Simulation summary

r²SCAN+U ΔSCF, scaled to measurement run on Rb6BaCa4Zr3O14 [C2], site: Ca2 finished: E_abs(Ce³⁺, lowest 4f→5d) = 1.97 eV
PBEsol ΔSCF, scaled to measurement run on tetragonal SrCa2AlO4F [I4/mcm] finished: E_abs(Ce³⁺, lowest 4f→5d) = 3.14 eV, photon energy of Ce(III) 5d-4f luminescence = 2.98 eV